Computed values

## Li4ZrTiN4 [Pmm2]
HSE06 results
volume: 11.3 Å³ per atom

## glaserite-type K3YV2O8
PBE results
volume: 17.0 Å³ per atom
experiment: volume 16.37 Å³/atom (293 K, diffraction)

## Ga12P10Se2S [Imm2]
r2SCAN results
volume: 21.0 Å³ per atom

## LiMoN2 [R3m]
r2SCAN results
volume: 9.6 Å³ per atom

## Lu2Pt3Sn3 [P6_3/mcm, No. 193]
r2SCAN results
volume: 21.8 Å³ per atom

## TbBiTe3 [R-3m]
r²SCAN+rVV10 results
volume: 35.0 Å³ per atom

## BiOBr [Pnma, No. 62]
HSEsol results
volume: 21.4 Å³ per atom
experiment: BiOBr (P4/nmm): volume 20.64 Å³/atom (diffraction)

## Cr3Si-type Mo3Si
LAK results
volume: 15.1 Å³ per atom
experiment: volume 14.58 Å³/atom (diffraction)

## Mn4FeCo7Si4 [P-43m, No. 215]
r2SCAN results
volume: 10.8 Å³ per atom

## AuIn2 [Fm-3m, No. 225], (001) biaxial strain, ε = -0.8%
PBEsol results
volume: 23.3 Å³ per atom
experiment: unstrained AuIn2 (Fm-3m): volume 22.91 Å³/atom (diffraction)

## pyrochlore Sm2Zr2O7
r2SCAN results
volume: 13.6 Å³ per atom

## ZrSiC2 [P3m1, No. 156]
MACE-MPA-0 (machine-learned potential) results
volume: 13.4 Å³ per atom

## Be2AuInTe4 [I-4, No. 82]
r2SCAN results
volume: 27.3 Å³ per atom

## Co21Sn2B6 [Fm-3m]
r2SCAN results
volume: 10.0 Å³ per atom

## cubic AlSb, [001] axis strained uniaxially by -1.5%
SCAN results
volume: 29.3 Å³ per atom
experiment: unstrained AlSb (F-43m): volume 28.86 Å³/atom (diffraction)

## α-Zr [P63/mmc], +2.4% uniaxial strain along [11-20]
PET-OMat-S (machine-learned potential) results
volume: 23.5 Å³ per atom
experiment: unstrained Zr (P63/mmc): volume 23.28 Å³/atom (diffraction)

## ScInN2 [P4/mmm, No. 123], (001) biaxial strain, ε = -2%
PET-OMat-S (machine-learned potential) results
volume: 12.1 Å³ per atom

## ZrVC2 [P4/mmm, No. 123]
r2SCAN results
volume: 11.1 Å³ per atom

## TaAl [Pm-3m, No. 221]
PET-MAD-S 1.6 (machine-learned potential) results
volume: 16.3 Å³ per atom

## ScAu [R-3m]
PBEsol results
volume: 18.9 Å³ per atom
experiment: ScAu (Pm-3m): volume 19.14 Å³/atom (diffraction)

## KAgPb3 [I4mm]
LDA results
volume: 29.8 Å³ per atom

## LuPt2Ga2 [I4/mmm, No. 139]
r2SCAN results
volume: 18.0 Å³ per atom

## AuSb2 [Pa-3, No. 205]
PET-OMAD-S (machine-learned potential) results
volume: 24.8 Å³ per atom
experiment: volume 24.60 Å³/atom (diffraction)

## BeSiP2 [Pna2_1, No. 33]
r2SCAN results
volume: 16.7 Å³ per atom